Computed values

compound, symmetry, method, average volume per atom [Å³/atom], experimental value
NaInO2, R-3m, r²SCAN, 12, -
tetragonal BeSe3Zn2, "I-4m2, No. 119", PET-OMAD-S (machine-learned potential), 20, -
monoclinic As3BiMg6, "Cm, No. 8", GGA-PBEsol, 23, -
rhombohedral F2O2U, "R-3m, No. 166", HSE06+D3, 15, volume = 16.03 Å³/atom (diffraction)
KNiMnF6, Imma, r²SCAN+U, 15, -
tetragonal SSeY, "P4/nmm, No. 129", r²SCAN+rVV10, 21, -
hexagonal Cu2TaTi, "P-6m2, No. 187", r²SCAN, 15, -
NbVFe2Sb2, P-4m2, PET-OMAD-S (machine-learned potential), 16, -